Simulation summary

Within r2SCAN, Ca3MgPd4 (space group P4/mmm) is found to have a ΔE_hull of 40 meV per atom, a cohesive energy (E_coh) of 3.69 eV/atom, an electronic DOS g(E_F) of 0.39 per eV per atom, a band-structure Sommerfeld coefficient γ_band of 7.28 mJ/(mol K²) and a density ρ of 5.91 g/cm3.
Within r2SCAN, monoclinic Cu2YF6 (space group C2/m, #12) is found to have a ΔE_hull of 120 meV per atom, a cohesive energy (E_coh) of 4.70 eV/atom, an electronic DOS g(E_F) of 0.36 per eV per atom, a band-structure Sommerfeld coefficient γ_band of 7.56 mJ/(mol K²) and a density ρ of 4.50 g/cm3.
Within r2SCAN, tetragonal Rh5Mg2B2P (space group P4/mbm, #127) is found to have a ΔE_hull of 0.0 meV per atom, a cohesive energy (E_coh) of 5.31 eV/atom, an electronic DOS g(E_F) of 0.41 per eV per atom, a band-structure Sommerfeld coefficient γ_band of 9.8 mJ/(mol K²) and a density ρ of 8.27 g/cm3.
La2PtIn (space group Cmcm) was studied in r2SCAN, where its ΔE_hull equals 47 meV per atom, its cohesive energy (E_coh) equals 4.91 eV/atom, its electronic DOS g(E_F) equals 0.80 per eV per atom, its band-structure Sommerfeld coefficient γ_band equals 7.56 mJ/(mol K²), its density ρ equals 8.27 g/cm3 and its formation energy with SOC equals -0.912 eV/atom.
monoclinic PtRhLa4 (space group P2_1/m, #11) was studied in r2SCAN, where its ΔE_hull equals 38 meV per atom, its cohesive energy (E_coh) equals 5.20 eV/atom, its electronic DOS g(E_F) equals 1.00 per eV per atom, its band-structure Sommerfeld coefficient γ_band equals 14.16 mJ/(mol K²), its density ρ equals 7.94 g/cm3 and its formation energy with SOC equals -0.720 eV/atom.
Within r2SCAN, hexagonal Ni9BaP5 (space group P6_3/mmc, #194) is found to have a ΔE_hull of 0.0 meV per atom, a cohesive energy (E_coh) of 4.77 eV/atom, an electronic DOS g(E_F) of 0.55 per eV per atom, a band-structure Sommerfeld coefficient γ_band of 19.4 mJ/(mol K²) and a density ρ of 6.96 g/cm3.
Within r2SCAN, monoclinic Au5Pd4Fe (space group C2/m, #12) is found to have a ΔE_hull of 52 meV per atom, a cohesive energy (E_coh) of 3.89 eV/atom, an electronic DOS g(E_F) of 0.53 per eV per atom, a band-structure Sommerfeld coefficient γ_band of 12.5 mJ/(mol K²), a density ρ of 15.21 g/cm3 and a formation energy with SOC of -0.082 eV/atom.
In the lab, Nb3Pb (Pm-3n) shows a formation enthalpy of -41.6 kJ/mol (high-temperature direct synthesis calorimetry). Within r2SCAN, A15 Nb3Pb (space group Pm-3n) is found to have a ΔE_hull of 34 meV per atom, a cohesive energy (E_coh) of 5.50 eV/atom, an electronic DOS g(E_F) of 1.49 per eV per atom, a band-structure Sommerfeld coefficient γ_band of 14.04 mJ/(mol K²), a density ρ of 10.53 g/cm3 and a formation energy with SOC of 0.024 eV/atom.
Within r2SCAN, Zr4WZn3 (space group P4/mmm) is found to have a ΔE_hull of 61 meV per atom, a cohesive energy (E_coh) of 4.60 eV/atom, an electronic DOS g(E_F) of 0.59 per eV per atom, a band-structure Sommerfeld coefficient γ_band of 11.20 mJ/(mol K²), a density ρ of 8.31 g/cm3 and a formation energy with SOC of -0.200 eV/atom.
hexagonal Ga4In3Ge2 (space group P-62m, #189) was studied in r2SCAN, where its ΔE_hull equals 128 meV per atom, its cohesive energy (E_coh) equals 2.80 eV/atom, its electronic DOS g(E_F) equals 0.32 per eV per atom, its band-structure Sommerfeld coefficient γ_band equals 6.75 mJ/(mol K²) and its density ρ equals 6.67 g/cm3.
Within r2SCAN, tetragonal CrV5Si2 (space group P-4m2, #115) is found to have a ΔE_hull of 1 meV per atom, a cohesive energy (E_coh) of 5.00 eV/atom, an electronic DOS g(E_F) of 1.13 per eV per atom, a band-structure Sommerfeld coefficient γ_band of 21.28 mJ/(mol K²) and a density ρ of 6.00 g/cm3.
Within r2SCAN, UBC (space group Cmcm) is found to have a ΔE_hull of 0.0 meV per atom, a cohesive energy (E_coh) of 6.95 eV/atom, an electronic DOS g(E_F) of 0.73 per eV per atom, a band-structure Sommerfeld coefficient γ_band of 5.16 mJ/(mol K²), a density ρ of 11.88 g/cm3 and a formation energy with SOC of -0.575 eV/atom.